DFT results

* GaGeInO4 [R3m, #160]: DFT-PBEsol wavenumber of the lowest-lying optical phonon at the Brillouin zone centre (negative if imaginary) 49.29 cm^-1
* ordered In0.5Al0.5N [R3m, #160], +0.8% biaxial strain in the (0001) plane: DFT-PBEsol wavenumber of the lowest-lying optical phonon at the Brillouin zone centre (negative if imaginary) 140.9 cm^-1, κ_l,avg (300 K) 72.86 W m-1 K-1, κ_ph(300 K) perpendicular to the c axis 78.93 W m-1 K-1, κ_ph ∥ c at 300 K 60.71 W m-1 K-1, mean phonon thermal conductivity κ_ph at 300 K, excluding phonon-isotope scattering 73.63 W m-1 K-1
* zinc blende CdTe, -1.5% biaxial strain in the (001) plane: DFT-PBEsol wavenumber of the lowest-lying optical phonon at the Brillouin zone centre (negative if imaginary) 143.9 cm^-1, κ_l,avg (300 K) 6.257 W m-1 K-1, κ_ph(300 K) perpendicular to the c axis 6.084 W m-1 K-1, κ_ph ∥ c at 300 K 6.602 W m-1 K-1, mean phonon thermal conductivity κ_ph at 300 K, excluding phonon-isotope scattering 6.418 W m-1 K-1 [expt.: unstrained CdTe (F-43m): thermal conductivity = 7.5 W/(m K) (300 K); unstrained CdTe (zincblende, F-43m): thermal conductivity = 0.06 W/(cm K), thermal conductivity = 0.0628 W/(cm K), or 6.28 W/(m K) (approximate)]
* AlInCu2O4 [R-3m, #166]: DFT-PBEsol wavenumber of the lowest-lying optical phonon at the Brillouin zone centre (negative if imaginary) 48.59 cm^-1
* PtRhCu2 [I4/mmm, #139]: DFT-r2SCAN wavenumber of the lowest-lying optical phonon at the Brillouin zone centre (negative if imaginary) 101.6 cm^-1
* Sc2InBN4 [Cm, #8], -0.75% biaxial strain in the (010) plane: DFT-PBEsol wavenumber of the lowest-lying optical phonon at the Brillouin zone centre (negative if imaginary) -465.1 cm^-1
* Re3Ta2 [R-3m, #166]: PET-OMat-S (machine-learned potential) wavenumber of the lowest-lying optical phonon at the Brillouin zone centre (negative if imaginary) 131.0 cm^-1
* AgScO2 [P63/mmc, #194]: PET-OMAD-S (machine-learned potential) wavenumber of the lowest-lying optical phonon at the Brillouin zone centre (negative if imaginary) 16.36 cm^-1
* AgRhRu2 [P3m1, #156]: DFT-PBEsol wavenumber of the lowest-lying optical phonon at the Brillouin zone centre (negative if imaginary) 64.27 cm^-1, phonon-limited basal-plane resistivity at 300 K 13.16 μΩ cm, e-ph resistivity at 300 K (I ∥ c) 27.30 μΩ cm, dimensionless electron–phonon coupling λ_el-ph 0.630, electron mean free path (EMFP) at 300 K 4.921 nm
* AlCuTi [F-43m, #216]: DFT-PBEsol wavenumber of the lowest-lying optical phonon at the Brillouin zone centre (negative if imaginary) 266.8 cm^-1
* ordered Sc0.5Ga0.5N [P3m1, #156], at 10 GPa: DFT-PBEsol wavenumber of the lowest-lying optical phonon at the Brillouin zone centre (negative if imaginary) 146.8 cm^-1, κ_l,avg (300 K) 37.81 W m-1 K-1, κ_ph(300 K) perpendicular to the c axis 42.57 W m-1 K-1, κ_ph ∥ c at 300 K 28.31 W m-1 K-1, mean phonon thermal conductivity κ_ph at 300 K, excluding phonon-isotope scattering 38.58 W m-1 K-1
* NiHfGe [F-43m, #216]: vdW-DF-cx wavenumber of the lowest-lying optical phonon at the Brillouin zone centre (negative if imaginary) 189.0 cm^-1
* AlGa2Sb3 [Imm2, #44]: DFT-PBEsol wavenumber of the lowest-lying optical phonon at the Brillouin zone centre (negative if imaginary) 54.22 cm^-1, κ_l,avg (300 K) 31.41 W m-1 K-1, mean phonon thermal conductivity κ_ph at 300 K, excluding phonon-isotope scattering 32.15 W m-1 K-1
* InYN2 [C2/m, #12]: PET-OMAD-S (machine-learned potential) wavenumber of the lowest-lying optical phonon at the Brillouin zone centre (negative if imaginary) 98.05 cm^-1
* NiAs-type ScTe [P63/mmc], +2.4% uniaxial strain along [0001], other dimensions held: DFT-r2SCAN wavenumber of the lowest-lying optical phonon at the Brillouin zone centre (negative if imaginary) 113.7 cm^-1
* ThCr2Si2-type Pd2BaAs2 [I4/mmm, #139]: DFT-PBEsol wavenumber of the lowest-lying optical phonon at the Brillouin zone centre (negative if imaginary) -25.64 cm^-1
* Pb2ZnSTe2 [P-3m1]: DFT-PBEsol wavenumber of the lowest-lying optical phonon at the Brillouin zone centre (negative if imaginary) 29.07 cm^-1
* CdCS3 [R-3c]: SevenNet-0+D3(BJ) (machine-learned potential) wavenumber of the lowest-lying optical phonon at the Brillouin zone centre (negative if imaginary) -55.49 cm^-1
* CaZnSbF [P4/nmm]: PET-OMAD-S (machine-learned potential) wavenumber of the lowest-lying optical phonon at the Brillouin zone centre (negative if imaginary) 66.12 cm^-1
* α-MoB2 [P6/mmm, #191], at 20 GPa: DFT-PBE wavenumber of the lowest-lying optical phonon at the Brillouin zone centre (negative if imaginary) 327.0 cm^-1
* wurtzite BP, +2% biaxial strain in the (0001) plane: DFT-PBEsol wavenumber of the lowest-lying optical phonon at the Brillouin zone centre (negative if imaginary) 207.5 cm^-1, κ_l,avg (300 K) 325.8 W m-1 K-1, κ_ph(300 K) perpendicular to the c axis 338.0 W m-1 K-1, κ_ph ∥ c at 300 K 301.4 W m-1 K-1, mean phonon thermal conductivity κ_ph at 300 K, excluding phonon-isotope scattering 349.7 W m-1 K-1 [expt.: unstrained BP (F-43m): thermal conductivity = 540 W/(m K), thermal conductivity = 490 W/(m K), thermal conductivity = 350 W/(m K) (300 K)]
* CdCl2-type CdBr2 [R-3m]: PBE+D3(BJ) wavenumber of the lowest-lying optical phonon at the Brillouin zone centre (negative if imaginary) 75.82 cm^-1, κ_l,avg (300 K) 1.634 W m-1 K-1, κ_ph(300 K) perpendicular to the c axis 2.109 W m-1 K-1, mean phonon thermal conductivity κ_ph at 300 K, excluding phonon-isotope scattering 1.639 W m-1 K-1
* MoBeO4 [F-43m, #216]: PET-OMat-S+D3(BJ) (machine-learned potential) wavenumber of the lowest-lying optical phonon at the Brillouin zone centre (negative if imaginary) 14.55 cm^-1
* Ga2AgTi [P4/mmm, #123]: DFT-PBEsol wavenumber of the lowest-lying optical phonon at the Brillouin zone centre (negative if imaginary) 110.6 cm^-1, phonon-limited basal-plane resistivity at 300 K 17.61 μΩ cm, e-ph resistivity at 300 K (I ∥ c) 10.79 μΩ cm, dimensionless electron–phonon coupling λ_el-ph 0.225, electron mean free path (EMFP) at 300 K 10.62 nm
* NbVCO [P3m1, #156]: DFT-PBEsol wavenumber of the lowest-lying optical phonon at the Brillouin zone centre (negative if imaginary) 175.8 cm^-1, phonon-limited basal-plane resistivity at 300 K 29.21 μΩ cm, e-ph resistivity at 300 K (I ∥ c) 60.25 μΩ cm, dimensionless electron–phonon coupling λ_el-ph 0.418, electron mean free path (EMFP) at 300 K 4.571 nm
* anatase TiO2 [I41/amd, #141], at 3 GPa: GFN1-xTB (tight binding) wavenumber of the lowest-lying optical phonon at the Brillouin zone centre (negative if imaginary) -42.78 cm^-1
* A-type Y2O3 [P-3m1]: DFT-PBEsol wavenumber of the lowest-lying optical phonon at the Brillouin zone centre (negative if imaginary) 140.1 cm^-1, κ_l,avg (300 K) 5.932 W m-1 K-1, κ_ph(300 K) perpendicular to the c axis 5.821 W m-1 K-1, mean phonon thermal conductivity κ_ph at 300 K, excluding phonon-isotope scattering 5.934 W m-1 K-1 [expt.: Y2O3 (Ia-3): thermal conductivity = 14 W/(m K) (293 K); Y2O3 (cubic, Ia-3): thermal conductivity = 13.5 W/(m K) (single crystal, 300 K)]
* hcp Mg [P63/mmc, #194], +4.5% biaxial strain in the (10-10) plane, other dimensions held: PET-OMAD-S (machine-learned potential) wavenumber of the lowest-lying optical phonon at the Brillouin zone centre (negative if imaginary) 111.6 cm^-1
* ordered Si0.5Ge0.25Sn0.25 [P-4m2, #115]: MACE-MPA-0 (machine-learned potential) wavenumber of the lowest-lying optical phonon at the Brillouin zone centre (negative if imaginary) 89.38 cm^-1
* zinc blende InP [F-43m, #216], -4.5% biaxial strain in the (001) plane, other dimensions held: GFN1-xTB (tight binding) wavenumber of the lowest-lying optical phonon at the Brillouin zone centre (negative if imaginary) 387.8 cm^-1
* 6H-SiC, +1.5% uniaxial strain along [0001]: DFT-PBEsol wavenumber of the lowest-lying optical phonon at the Brillouin zone centre (negative if imaginary) 138.9 cm^-1, κ_l,avg (300 K) 333.6 W m-1 K-1, κ_ph(300 K) perpendicular to the c axis 378.5 W m-1 K-1, κ_ph ∥ c at 300 K 243.7 W m-1 K-1, mean phonon thermal conductivity κ_ph at 300 K, excluding phonon-isotope scattering 375.4 W m-1 K-1 [expt.: unstrained SiC (6H, P63mc): thermal conductivity = 4.9 W/(cm K) (298 K), thermal conductivity = 490 W/(m K) (single crystal, in the basal plane, 300 K, high purity), thermal conductivity = 273 W/(m K) (single crystal, along c, 300 K, semi-insulating)]
* beta-CuPd, -2% uniaxial strain along [110]: MEAM (force field) wavenumber of the lowest-lying optical phonon at the Brillouin zone centre (negative if imaginary) 169.0 cm^-1